Computed values

At the PET-MAD, anharmonic (SCPH), at 300 K, on a structure that the potential relaxed and DFT didn't level, LaCaO₂I [Cmcm] (temperature: 300) shows a volume at 300 K by SCPH in a learned potential of 23.42 Å³ per atom and a vibrational entropy at 300 K by SCPH in a learned potential of 156.0 J/(mol K).
According to PET-MAD, anharmonic (SCPH), at 300 K, on a structure that the potential relaxed and DFT didn't, cubic antiperovskite SnCa₃O (temperature: 300) has a volume at 300 K by SCPH in a learned potential of 22.75 Å³ per atom and a vibrational entropy at 300 K by SCPH in a learned potential of 153.5 J/(mol K). In the lab, it shows a volume of 22.59 Å³/atom (diffraction).
At the PET-OMAD, anharmonic (SCPH), at 300 K, on a structure that the potential relaxed and DFT didn't level, CuLi₂Si₂ [I4₁/amd] (temperature: 300) shows a volume at 300 K by SCPH in a learned potential of 13.86 Å³ per atom and a vibrational entropy at 300 K by SCPH in a learned potential of 108.5 J/(mol K).
At the PET-MAD, anharmonic (SCPH), at 300 K, on a structure that the potential relaxed and DFT didn't level, Ta2O5 [I41/amd] (temperature: 300) shows a volume at 300 K by SCPH in a learned potential of 13.83 Å³ per atom and a vibrational entropy at 300 K by SCPH in a learned potential of 144.9 J/(mol K). When Ta2O5 (Pmmm) is measured, the volume is 12.73 Å³/atom (diffraction). When Ta2O5 (phase not stated) is measured, the standard entropy is 143 J/(mol K) (298 K).
According to PET-OMat, anharmonic (SCPH), at 300 K, on a structure that the potential relaxed and DFT didn't, TaCrBa₂O₆ [Fm-3m] (temperature: 300) has a volume at 300 K by SCPH in a learned potential of 13.74 Å³ per atom and a vibrational entropy at 300 K by SCPH in a learned potential of 223 J/(mol K).
According to PET-OMAD, anharmonic (SCPH), at 300 K, on a structure that the potential relaxed and DFT didn't, RhZr₂ [P6₂22] (temperature: 300) has a volume at 300 K by SCPH in a learned potential of 19.39 Å³ per atom and a vibrational entropy at 300 K by SCPH in a learned potential of 120.6 J/(mol K).
At the PET-MAD, anharmonic (SCPH), at 300 K, on a structure that the potential relaxed and DFT didn't level, AgAuO2 [P21/c] (temperature: 300) shows a volume at 300 K by SCPH in a learned potential of 14.58 Å³ per atom and a vibrational entropy at 300 K by SCPH in a learned potential of 118.0 J/(mol K).
According to PET-OMat, anharmonic (SCPH), at 300 K (on a structure that the potential relaxed and DFT didn't), VKRb₂Cl₅ [P4/mmm] (temperature: 300) has a volume at 300 K by SCPH in a learned potential of 31.82 Å³ per atom and a vibrational entropy at 300 K by SCPH in a learned potential of 393.3 J/(mol K).
According to PET-OMAD, anharmonic (SCPH), at 300 K (on a structure that the potential relaxed and DFT didn't), CsRbNa2O4 [P-3m1] (temperature: 300) has a volume at 300 K by SCPH in a learned potential of 17.83 Å³ per atom and a vibrational entropy at 300 K by SCPH in a learned potential of 252.0 J/(mol K).
At the PET-OMAD, anharmonic (SCPH), at 300 K (on a structure that the potential relaxed and DFT didn't) level, Ba4N2IF [R-3m] (temperature: 300) shows a volume at 300 K by SCPH in a learned potential of 26.97 Å³ per atom and a vibrational entropy at 300 K by SCPH in a learned potential of 334.4 J/(mol K).
At the PET-MAD, anharmonic (SCPH), at 300 K, on a structure that the potential relaxed and DFT didn't level, GaSbO4 [I41md] (temperature: 300) shows a volume at 300 K by SCPH in a learned potential of 10.91 Å³ per atom and a vibrational entropy at 300 K by SCPH in a learned potential of 97.8 J/(mol K).
According to PET-OMat, anharmonic (SCPH), at 300 K (on a structure that the potential relaxed and DFT didn't), V₂YCsO₇ [R3m] (temperature: 300) has a volume at 300 K by SCPH in a learned potential of 20.75 Å³ per atom and a vibrational entropy at 300 K by SCPH in a learned potential of 278 J/(mol K).